Simulation summary

Tl2MoO6 (space group No. 193) by r2SCAN → V/N 12.8 Å³/atom
a-Si0.82Al0.18O0.38N1.02 by r²SCAN+rVV10 (remark: a learned potential made the glass) → 300 K min. thermal conductivity (Cahill-Pohl) 1.5 W/mK, κ_min (Cahill-Pohl, high-T limit) 2.1 W/mK, longitudinal sound velocity 9.08 km s⁻¹, shear wave velocity 5.21 km s⁻¹
RbTlFeCrVO5(PO4) (space group Pnma) by r²SCAN+U → spin-spiral stabilization energy relative to the most stable collinear configuration 0.0 meV per magnetic atom, angular deviation δθ from collinearity for the nearest twisted spin pair in the magnetic spiral 0.00 °, magnitude of the spin-spiral wave vector q 0 ° per nm
Cu5ZnGe (space group No. 15) by r2SCAN → Cu 3d orbital occupancy per atom 9.8, copper 3d band centre (filled states only, Fermi level at zero) -3.27 eV, Zn 3d orbital occupancy per atom 10, zinc 3d band centre (filled states only, Fermi level at zero) -7.56 eV, Ge 4s orbital occupancy per atom 1.6, germanium 4s band centre (filled states only, Fermi level at zero) -9.02 eV
LaAuZn2Al (space group No. 44) by r2SCAN → La 5d contribution to N(E_F) in states per eV per La atom 1.10, La 4f contribution to N(E_F) in states per eV per La atom 0.095, Au 5d contribution to N(E_F) in states per eV per Au atom 0.091, Zn 3d contribution to N(E_F) in states per eV per Zn atom 0.012, Al 3p contribution to N(E_F) in states per eV per Al atom 0.55
CaLa3S4 (space group Pm-3m) by r²SCAN+rVV10 → mean ε2 over 800–2500 nm (interband only, no Drude term) 3.5
ZnB12O14(OH)10 (space group No. 14) by B3LYP → V/N 9.3 Å³/atom; vs observed: volume 8.94 Å³/atom (296 K, diffraction)
Fe2CuGe2 (space group No. 51) by r2SCAN → net spin moment 0.00 μB per atom